{"formula": "InCo₂AgTe₆", "sg": "P2₁", "xc": "r2SCAN+rVV10", "volume [Å³ per atom]": 24.5}
{"formula": "Au(001) on Si3N4(0001) (β-silicon nitride structure)", "xc": "r2SCAN+rVV10", "spacing [Å]": 1.94}
{"formula": "NiY₂Sb₂", "sg": "P6₃/mmc", "xc": "DFT-HSE06", "calculated band gap with spin-orbit coupling [eV]": 0.00}
{"formula": "monoclinic BaCO3", "sg": "P21/m", "case": "at 8 GPa", "measured": "BaCO3 (Pnma) at ambient pressure: volume = 15.19 Å³/atom (diffraction)", "xc": "DFT-PBEsol", "volume [Å³ per atom]": 11.8}
{"formula": "C16H8Br4I3S12", "sg": "P-1", "xc": "r2SCAN+rVV10", "states at the Fermi level [per eV per atom]": 0.12}
{"formula": "Sc₄PBr₆", "sg": "Pbam", "xc": "r2SCAN+rVV10", "field gradient Vzz (P) [×10²¹ V/m²]": -0.58, "field gradient's asymmetry (P)": 0.01}
{"formula": "Cu3O2(BO3)", "sg": "P21/c", "xc": "DFT-r2SCAN", "mean electron effective mass [electron masses]": 1.00}
{"formula": "LuTaO4", "sg": "I41/a", "case": "Nd on Lu's site, in the growth that favours it most", "xc": "r2SCAN with HSE06 band edges", "remark": "further charges may be stable", "formation energy with Fermi level at valence band top (charge 0) [eV]": 0.35}
{"formula": "ZnSrSi", "sg": "P6₃/mmc", "xc": "r2SCAN + spin-orbit coupling", "remark": "The undoped crystal's own electrons and holes change the coefficient by 10 μV/K or more up to 10²⁰ per cm³ at 300 K, up to 10²⁰ at 600 K and up to 10²¹ at 900 K, and the second set's often at heavier doping and lower temperature too. Those values, of which some even have their sign reversed, hang on the overlap, and on giving electrons and holes the same relaxation time. r2SCAN can close a real gap. HSE06 gives these bands no gap", "undoped Seebeck coefficient with scattering by density of states (300 K) [μV/K]": 16, "undoped Seebeck coefficient with scattering by density of states (600 K) [μV/K]": 42, "undoped Seebeck coefficient with scattering by density of states (900 K) [μV/K]": 48}
{"formula": "In₂Ag₂TeSe₃", "sg": "C2", "xc": "r2SCAN+rVV10", "elastic constant (C44) [GPa]": 18.0, "elastic constant (C55) [GPa]": 11.2, "elastic constant (C66) [GPa]": 18.8, "elastic constant (C15) [GPa]": -6.0, "elastic constant (C25) [GPa]": 0.2, "elastic constant (C35) [GPa]": 4.2}
{"formula": "Cr₃GaN₂", "sg": "Cmcm", "xc": "DFT-HSE06", "calculated band gap [eV]": 0.00}
{"formula": "La₅N₄F", "sg": "Immm", "xc": "DFT-r2SCAN", "electrons per atom (filled shells, F 2p)": 5.4, "band centre from the Fermi level (filled shells, F 2p) [eV]": -8.57}